[SCAN] Rh: density of states within about 0.4 eV of the Fermi level = 1.264 states/eV per atom
[r2SCAN+rVV10] CoNi₃Si₄ (space group Pmn2₁, orthorhombic), Ag dopant on a Ni site (AgNi) (next to 4 Ni and 6 Si), 16.7% Ag doping: density of states within about 0.4 eV of the Fermi level = 0.259 states/eV per atom
[PBE] W3Mo5 (space group Pmmm), neutral W vacancy (next to 6 Mo and 2 W), 32-atom cell: density of states within about 0.4 eV of the Fermi level = 0.601 states/eV per atom
[r2SCAN] rock-salt TiN (space group Fm-3m): density of states within about 0.4 eV of the Fermi level = 0.416 states/eV per atom
[PBEsol] MoSTe (space group F4̄3m, cubic): density of states within about 0.4 eV of the Fermi level = 0.649 states/eV per atom
[PBEsol] rock-salt LaTe (space group Fm-3m): density of states within about 0.4 eV of the Fermi level = 0.635 states/eV per atom
[PBEsol] Nb₆SbSn (space group Pm3̄, cubic) (remark: doubtful): density of states within about 0.4 eV of the Fermi level = 0.814 states/eV per atom
[PBEsol+U] Ni₂O₄Zn (space group I4₁/a, tetragonal): density of states within about 0.4 eV of the Fermi level = 0.238 states/eV per atom, spin polarisation near the Fermi level = 99.96 %, largest spin moment on one atom = 1.169 μB
[LDA] LaRu₂Si₂ (space group Fmmm, orthorhombic): density of states within about 0.4 eV of the Fermi level = 0.473 states/eV per atom
[PBEsol] hexagonal close-packed Li: density of states within about 0.4 eV of the Fermi level = 0.469 states/eV per atom, Drude plasma energy (mean over directions) = 6.497 eV, Drude plasma energy (in the basal plane) = 6.407 eV, Drude plasma energy (along c) = 6.674 eV, resistivity times mean free path, ρλ (mean over directions) = 9.664 10⁻¹⁶ Ω m², resistivity times mean free path, ρλ (in the basal plane) = 9.844 10⁻¹⁶ Ω m² [observed: Li (Im-3m): plasma energy 6.4 eV (by fitting optical data), plasma energy 6.4 eV (Drude fit to optical data)]
[LDA] hexagonal B₂Mg: density of states within about 0.4 eV of the Fermi level = 0.225 states/eV per atom
[revTPSS] B₆CoFe₂Ni₃ (space group Amm2, orthorhombic), (010) in-plane biaxial strain of -2.25%: density of states within about 0.4 eV of the Fermi level = 0.434 states/eV per atom, spin polarisation near the Fermi level = -9.31 %, largest spin moment on one atom = 1.216 μB
[WC] rock salt CHf (space group Fm3̄m, cubic): density of states within about 0.4 eV of the Fermi level = 0.147 states/eV per atom
[LDA] La3PbTe4 (space group Pm-3m): density of states within about 0.4 eV of the Fermi level = 0.586 states/eV per atom
[PBEsol] CrFe (space group P4/nmm), 2 + 2 superlattice (remark: not the ground state): density of states within about 0.4 eV of the Fermi level = 1.109 states/eV per atom, spin polarisation near the Fermi level = 22.20 %, largest spin moment on one atom = 1.910 μB, Drude plasma energy (mean over directions) = 5.607 eV, Drude plasma energy (in the basal plane) = 5.721 eV, Drude plasma energy (along c) = 5.373 eV
[r2SCAN+rVV10] CaHg (space group R-3m): density of states within about 0.4 eV of the Fermi level = 0.544 states/eV per atom
[optB88-vdW] Ba (space group Im3̄m, cubic): density of states within about 0.4 eV of the Fermi level = 1.326 states/eV per atom
[r2SCAN] L10 CuPd (remark: doubtful): density of states within about 0.4 eV of the Fermi level = 0.576 states/eV per atom
[r2SCAN] NiAs-type NiTe (space group P6₃/mmc, hexagonal), neutral missing Ni atom (VNi), biaxial ε∥ = +0.5% on (0001), 32 atoms/cell: density of states within about 0.4 eV of the Fermi level = 0.603 states/eV per atom
[vdW-DF-cx] Co₃Mn₂Ni₃ (space group P4̄m2, tetragonal): density of states within about 0.4 eV of the Fermi level = 1.421 states/eV per atom, spin polarisation near the Fermi level = 34.67 %, largest spin moment on one atom = 2.534 μB
[PBEsol] Hf3TiC4 (space group Pm-3m): density of states within about 0.4 eV of the Fermi level = 0.155 states/eV per atom, shear modulus (Hill average) = 190.0 GPa, Young's modulus (Hill average) = 456.4 GPa, highest zone-centre vibration of the computed cell = 607.1 cm⁻¹, energy of mixing from TiC and HfC in the Fm-3m structure = 46.35 meV/atom, Poisson's ratio (Hill average) = 0.201
[r2SCAN+D3(BJ)-ATM+SOC] HfTiSbP (space group P63mc): density of states within about 0.4 eV of the Fermi level = 0.341 states/eV per atom
[LDA] CrW3 (space group Fm-3m): density of states within about 0.4 eV of the Fermi level = 0.583 states/eV per atom
[PBEsol] Ni₂Si₂Y (space group I4/mmm, tetragonal), neutral missing Si atom (VSi), cell size N_atoms = 25: density of states within about 0.4 eV of the Fermi level = 0.640 states/eV per atom